{"formula": "Nb2CoIrGe2", "sg": "Pm", "xc": "DFT-r2SCAN", "atomic volume [Å^3/atom]": 16.6}
{"formula": "gray antimony (Sb)", "case": "biaxially strained by -0.5% in the (11-20) plane", "xc": "DFT-r2SCAN", "atomic volume [Å^3/atom]": 31.4, "expt.": "unstrained Sb (R-3m): volume 29.96 Å³/atom (4 K, diffraction)"}
{"formula": "Li3Sc(BO3)2", "sg": "P21/c", "xc": "DFT-r2SCAN", "atomic volume [Å^3/atom]": 9.6, "expt.": "volume 9.69 Å³/atom (293 K, diffraction)"}
{"formula": "Y2AsSe", "sg": "I41/amd", "xc": "DFT-r2SCAN", "atomic volume [Å^3/atom]": 24.3}
{"formula": "Zr2TiPd2In3", "sg": "Amm2", "xc": "PET-OMat-S (machine-learned potential)", "atomic volume [Å^3/atom]": 20.1}
{"formula": "NaLiCoBr4", "sg": "I-4", "xc": "r2SCAN+U+rVV10", "atomic volume [Å^3/atom]": 28.8}
{"formula": "InB3N3P", "sg": "R3m", "xc": "DFT-HSE06", "atomic volume [Å^3/atom]": 9.5}
{"formula": "Hg2TeSe", "sg": "Pmn21", "xc": "r2SCAN+rVV10", "atomic volume [Å^3/atom]": 29.8}
{"formula": "Al3NSb2", "sg": "I-4m2", "xc": "DFT-HSE06", "atomic volume [Å^3/atom]": 20.9}
{"formula": "PdB", "sg": "Cmcm", "xc": "TM", "atomic volume [Å^3/atom]": 10.2}
{"formula": "bismuth iridate", "sg": "Fd-3m", "case": "biaxially strained by -1.5% in the (111) plane", "xc": "WC", "atomic volume [Å^3/atom]": 12.3}
{"formula": "CsK7Br2", "sg": "R-3m", "xc": "DFT-r2SCAN", "atomic volume [Å^3/atom]": 63.7}
{"formula": "RbPdHBr6", "sg": "P-1", "xc": "r2SCAN+rVV10", "atomic volume [Å^3/atom]": 29.4}
{"formula": "PbCd2SeTe2", "sg": "P3m1", "case": "at a pressure of 0.5 GPa", "xc": "DFT-r2SCAN", "atomic volume [Å^3/atom]": 36.0}
{"formula": "RbLiCu2Br4", "sg": "I222", "xc": "MS-PBEl", "atomic volume [Å^3/atom]": 33.6}
{"formula": "Tl2BiOF5", "sg": "I4mm", "xc": "DFT-r2SCAN", "atomic volume [Å^3/atom]": 19.3}
{"formula": "wurtzite-stannite Li2CdGeS4", "xc": "vdW-DF3-opt2", "atomic volume [Å^3/atom]": 21.1, "expt.": "volume 21.10 Å³/atom (296 K, diffraction)"}
{"formula": "W5Mo4", "sg": "I4/mmm", "xc": "EAM (force field)", "atomic volume [Å^3/atom]": 15.8}
{"formula": "ErMg2SeS2", "sg": "P-3m1", "xc": "DFT-r2SCAN", "atomic volume [Å^3/atom]": 19.4}
{"formula": "Ti2RhPtGa2", "sg": "P-6m2", "xc": "SevenNet-l3i5 (machine-learned potential)", "atomic volume [Å^3/atom]": 15.4}
{"formula": "Cu3Ni(OH)6Br2", "sg": "R-3m", "xc": "r2SCAN+U", "atomic volume [Å^3/atom]": 11.0}
{"formula": "K2Y2ZrS6", "sg": "C2/m", "xc": "r2SCAN+rVV10", "atomic volume [Å^3/atom]": 26.6}
{"formula": "Sr11AlSb9", "sg": "Iba2", "xc": "r2SCAN+rVV10", "atomic volume [Å^3/atom]": 33.8}
{"formula": "Na2FeAtO6", "sg": "P21/c", "xc": "r2SCAN+U", "atomic volume [Å^3/atom]": 11.7}
{"formula": "In7GaP2As6", "sg": "Pmm2", "xc": "DFT-r2SCAN", "atomic volume [Å^3/atom]": 27.0}
{"formula": "LaPtGa2", "sg": "Cmcm", "xc": "MACE-MPA-0 (machine-learned potential)", "atomic volume [Å^3/atom]": 21.7}
{"formula": "cubic barium zirconium oxide", "xc": "r2SCANh", "atomic volume [Å^3/atom]": 14.8, "expt.": "volume 14.73 Å³/atom (diffraction)"}
{"formula": "Pt5Hf4SnS20", "sg": "P2/m", "xc": "r2SCAN+rVV10", "atomic volume [Å^3/atom]": 20.6}
{"formula": "W3TaS2Se4Te2", "sg": "P3m1", "xc": "r2SCAN+D3(BJ)", "atomic volume [Å^3/atom]": 21.4}
{"formula": "Ba3PdNb2O9", "sg": "P-3m1", "xc": "DFT-r2SCAN", "atomic volume [Å^3/atom]": 14.2}
{"formula": "Sc2RhB6", "sg": "Pbam", "xc": "DFT-r2SCAN", "atomic volume [Å^3/atom]": 9.5}
{"formula": "Ba2GaGe", "sg": "Amm2", "xc": "DFT-r2SCAN", "atomic volume [Å^3/atom]": 34.3}